Computed values

## tetragonal HgCr<sub>2</sub>O<sub>4</sub> (I4<sub>1</sub>/amd), -3% biaxial strain in the (100) plane
LDA results
highest spin magnetic moment among all atomic sites: 2.950 Bohr magnetons
experiment: HgCr2O4 (Fd-3m): ordered moment 1.74 μB (for Cr, assuming a single magnetic phase, at a low temperature, by neutron diffraction, on a polycrystal)

## ludlockite PbFe<sub>4</sub>As<sub>10</sub>O<sub>22</sub>, +0.5% biaxial strain in the (001) plane
r2SCAN+rVV10 results
remark: not the ground state
highest spin magnetic moment among all atomic sites: 4.084 Bohr magnetons

## monoclinic EuMoO<sub>4</sub> (C2/c)
PBEsol+SOC results
remark: doubtful
highest spin magnetic moment among all atomic sites: 6.385 Bohr magnetons
largest orbital moment magnitude on any atom: 0.410 Bohr magnetons

## Pd2MnGa (Fm-3m), on the lattice of Co2MnGa
r2SCAN results
highest spin magnetic moment among all atomic sites: 3.702 Bohr magnetons

## tetragonal BaMo<sub>2</sub>O<sub>4</sub> (I4<sub>1</sub>/amd), on the lattice of CaMo2O4
PBEsol results
highest spin magnetic moment among all atomic sites: 0.840 Bohr magnetons

## tetragonal ScCo<sub>2</sub>Sn (P4/mmm), P4/mmm order with 33% unlike pairs
PBEsol results
remark: doubtful: the k-mesh, or the interpolation on it, may be too coarse
highest spin magnetic moment among all atomic sites: 0.520 Bohr magnetons
experiment: ScCo2Sn (Fm-3m): ordered moment 0.55 μB (for Co, magnetization at 5 K)

## monoclinic HfVSi<sub>2</sub>O<sub>7</sub> (C2), at 1.5 GPa
HSE06 results
highest spin magnetic moment among all atomic sites: 2.428 Bohr magnetons

## trigonal RbFeGaF<sub>6</sub> (P312)
r2SCAN results
highest spin magnetic moment among all atomic sites: 3.605 Bohr magnetons

## cubic double perovskite Sr<sub>2</sub>CrTaO<sub>6</sub>, spins alternating (001) planes
HSE06 results
highest spin magnetic moment among all atomic sites: 2.791 Bohr magnetons

## triclinic TlCr<sub>5</sub>Se<sub>8</sub> (P-1)
r2SCAN results
highest spin magnetic moment among all atomic sites: 3.070 Bohr magnetons

## VCu3 (Pm-3m)
LDA results
highest spin magnetic moment among all atomic sites: 1.931 Bohr magnetons

## hexagonal RbTiBr<sub>3</sub> (P6<sub>3</sub>/mmc)
HSE06 results
remark: doubtful: the k-mesh, or the interpolation on it, may be too coarse
highest spin magnetic moment among all atomic sites: 0.765 Bohr magnetons

## VCrO2 (R-3m), spins parallel
PBEsol results
highest spin magnetic moment among all atomic sites: 2.472 Bohr magnetons
density of states within about 0.4 eV of the Fermi energy: 0.839 states/eV per atom
near-E<sub>F</sub> spin polarization: 18.96 %

## triclinic MgCdMn<sub>4</sub>S<sub>2</sub>Se<sub>4</sub> (P1), on the lattice of MgCdZn4S2Se4
r2SCAN results
highest spin magnetic moment among all atomic sites: 4.381 Bohr magnetons

## VPtAl (P63/mmc), spins alternating (0001) planes
optPBE-vdW results
remark: doubtful
highest spin magnetic moment among all atomic sites: 1.527 Bohr magnetons

## hexagonal VS (P6<sub>3</sub>mc), spins parallel
HSE06 results
highest spin magnetic moment among all atomic sites: 2.601 Bohr magnetons

## tetragonal BaCrS<sub>2</sub> (P4/nmm), spins up-down-up-down
LDA results
highest spin magnetic moment among all atomic sites: 2.867 Bohr magnetons
E − E(FM start): -36.90 meV per Cr atom

## trigonal Cu<sub>3</sub>CdZn<sub>2</sub>O<sub>6</sub> (P3m1)
PBEsol results
remark: doubtful
highest spin magnetic moment among all atomic sites: 0.164 Bohr magnetons

## rhombohedral La<sub>6</sub>IrO<sub>12</sub> (R-3), +2.4% uniaxial strain along [0001], other dimensions held
AM05 results
highest spin magnetic moment among all atomic sites: 1.526 Bohr magnetons

## Ba2ZnWO6 (Fm-3m), Ta substituting for W, 1 in 4
LDA results
highest spin magnetic moment among all atomic sites: 0.055 Bohr magnetons

## monoclinic FeCoC (P2/m), spins up-up-down-down
LDA results
highest spin magnetic moment among all atomic sites: 0.860 Bohr magnetons
total energy with respect to the ferromagnetically initialised state: 24.55 meV per Fe atom

## orthorhombic CrAlSe<sub>3</sub> (Cmc2<sub>1</sub>)
HSE06 results
highest spin magnetic moment among all atomic sites: 3.150 Bohr magnetons

## V3Se2Te4 (P-6m2)
LDA results
highest spin magnetic moment among all atomic sites: 0.832 Bohr magnetons

## SrReF6 (R-3m)
r2SCAN results
highest spin magnetic moment among all atomic sites: 1.761 Bohr magnetons